DFT results

Tl5Sb2Br12 (C2/m) / r2SCAN+rVV10 / formation energy relative to the convex hull 85 meV per atom / atomisation energy per atom 2.58 eV/atom / density ρ 5.70 g cm⁻³ / formation energy with SOC -0.683 eV/atom
Cu2(AsO4)Cl (P2_1/m) / r2SCAN+U / formation energy relative to the convex hull 32 meV per atom / density ρ 4.47 g cm⁻³
Sr2TmNbO6 (Imm2) / r²SCAN (remark: 4f levels left out) / formation energy relative to the convex hull 53 meV per atom / density ρ 6.23 g cm⁻³
C3H6O2 (Pnma) / r2SCAN+rVV10 / formation energy relative to the convex hull 177 meV per atom / atomisation energy per atom 4.36 eV/atom / density ρ 1.38 g cm⁻³
SnSb4Te7 (P-3m1) / r2SCAN+rVV10 / formation energy relative to the convex hull 0.0 meV per atom / atomisation energy per atom 2.84 eV/atom / density ρ 6.36 g cm⁻³ / formation energy with SOC -0.148 eV/atom [experimental value: formation enthalpy -202.4 kJ/mol, or -0.1748 eV/atom (powder, 298 K, EMF of concentration cells)]
Cs2Yb2BiP (P4mm) / r2SCAN+rVV10 / formation energy relative to the convex hull 111 meV per atom / atomisation energy per atom 2.92 eV/atom / density ρ 6.18 g cm⁻³ / formation energy with SOC -0.868 eV/atom
TlCoScCl6 (C2) / r2SCAN+U+rVV10 / formation energy relative to the convex hull 29 meV per atom / density ρ 3.51 g cm⁻³ / formation energy with SOC -1.656 eV/atom
Rb2Pu(BO3)2 (R-3m) / r2SCAN+U / formation energy relative to the convex hull 26 meV per atom / density ρ 5.36 g cm⁻³
Cs2K3NpO6 (C2/m) / r²SCAN / formation energy relative to the convex hull 30 meV per atom / atomisation energy per atom 4.28 eV/atom / density ρ 4.71 g cm⁻³ / formation energy with SOC -2.202 eV/atom
Ba3GaO4F (I4/mcm) / r²SCAN / formation energy relative to the convex hull 0.0 meV per atom / atomisation energy per atom 5.31 eV/atom / density ρ 6.12 g cm⁻³
CsRbBeCl4 (P2_1/m) / r2SCAN+rVV10 / formation energy relative to the convex hull 6 meV per atom / atomisation energy per atom 3.69 eV/atom / density ρ 3.08 g cm⁻³
SrCuPdF6 (C2) / r2SCAN+U / formation energy relative to the convex hull 57 meV per atom / density ρ 4.57 g cm⁻³
(NH4)2HPO3·H2O (P2_1/c) / r2SCAN+rVV10 / formation energy relative to the convex hull 16 meV per atom / atomisation energy per atom 3.75 eV/atom / density ρ 1.43 g cm⁻³
Cs2UO2(P2O7) (Pmmn) / r²SCAN / formation energy relative to the convex hull 0.0 meV per atom / atomisation energy per atom 5.56 eV/atom / density ρ 4.67 g cm⁻³ / formation energy with SOC -2.766 eV/atom
LiSn(CO3)(PO4) (P2_1/m) / r²SCAN / formation energy relative to the convex hull 48 meV per atom / atomisation energy per atom 5.22 eV/atom / density ρ 3.36 g cm⁻³ / formation energy with SOC -1.974 eV/atom
V2O5 (Fdd2) / r²SCAN / formation energy relative to the convex hull 52 meV per atom / atomisation energy per atom 5.79 eV/atom / density ρ 2.16 g cm⁻³ [experimental value: V2O5 (Pmmn): cohesive energy 5.56 eV per atom; V2O5 (orthorhombic, Pmmn): density 3.36 g/cm³]
CeHgBr6 (P-31m) / r2SCAN+rVV10 / formation energy relative to the convex hull 57 meV per atom / atomisation energy per atom 2.99 eV/atom / density ρ 5.08 g cm⁻³ / formation energy with SOC -1.243 eV/atom
Ba3SrGa (C2/m) / r²SCAN / formation energy relative to the convex hull 49 meV per atom / atomisation energy per atom 2.32 eV/atom / density ρ 3.53 g cm⁻³
Ag2BiZnF8 (P2/m) / r²SCAN / formation energy relative to the convex hull 78 meV per atom / atomisation energy per atom 3.35 eV/atom / density ρ 6.30 g cm⁻³ / formation energy with SOC -1.924 eV/atom
ordered Ba0.5Sr0.5V2N4 (P-31m) / r²SCAN / formation energy relative to the convex hull 0.0 meV per atom / atomisation energy per atom 5.54 eV/atom / density ρ 4.35 g cm⁻³
ordered Cs0.25K0.75Br (Cmmm) / r2SCAN+rVV10 / formation energy relative to the convex hull 27 meV per atom / atomisation energy per atom 3.16 eV/atom / density ρ 3.11 g cm⁻³
RaMnOsO6 (C2) / r2SCAN+U / formation energy relative to the convex hull 0.0 meV per atom / density ρ 7.00 g cm⁻³ / formation energy with SOC -1.936 eV/atom
C3H6BiI2NS2 (C2/c) / r2SCAN+rVV10 / formation energy relative to the convex hull 146 meV per atom / atomisation energy per atom 3.77 eV/atom / density ρ 3.63 g cm⁻³ / formation energy with SOC -0.175 eV/atom
BaLaAlTe4 (P2_1/m) / r2SCAN+rVV10 / formation energy relative to the convex hull 40 meV per atom / atomisation energy per atom 4.36 eV/atom / density ρ 5.45 g cm⁻³ / formation energy with SOC -1.461 eV/atom
ZnIn2Te2S2 (C2) / r2SCAN+rVV10 / formation energy relative to the convex hull 64 meV per atom / atomisation energy per atom 3.19 eV/atom / density ρ 5.07 g cm⁻³ / formation energy with SOC -0.597 eV/atom
Rb4SiSe4 (P4_2/nmc) / r2SCAN+rVV10 / formation energy relative to the convex hull 20 meV per atom / atomisation energy per atom 3.35 eV/atom / density ρ 3.63 g cm⁻³
C14H18N2O5 (P-1) / r2SCAN+rVV10 / formation energy relative to the convex hull 148 meV per atom / atomisation energy per atom 4.81 eV/atom / density ρ 1.49 g cm⁻³
CsAgUTe3 (Cmcm) / r2SCAN+rVV10 / formation energy relative to the convex hull 0.0 meV per atom / atomisation energy per atom 3.89 eV/atom / density ρ 6.68 g cm⁻³ / formation energy with SOC -0.979 eV/atom
NaAlCr2O8 (C2/m) / r²SCAN / formation energy relative to the convex hull 0.0 meV per atom / atomisation energy per atom 5.05 eV/atom / density ρ 3.06 g cm⁻³
ScNpMoO6 (P4_2nm) / r²SCAN / formation energy relative to the convex hull 99 meV per atom / atomisation energy per atom 6.49 eV/atom / density ρ 6.81 g cm⁻³ / formation energy with SOC -3.038 eV/atom
UNpO5 (C2/c) / r2SCAN+U / formation energy relative to the convex hull 42 meV per atom / density ρ 8.16 g cm⁻³
V3(P2O7)2 (P-1) / r2SCAN+U+rVV10 / formation energy relative to the convex hull 94 meV per atom / density ρ 3.52 g cm⁻³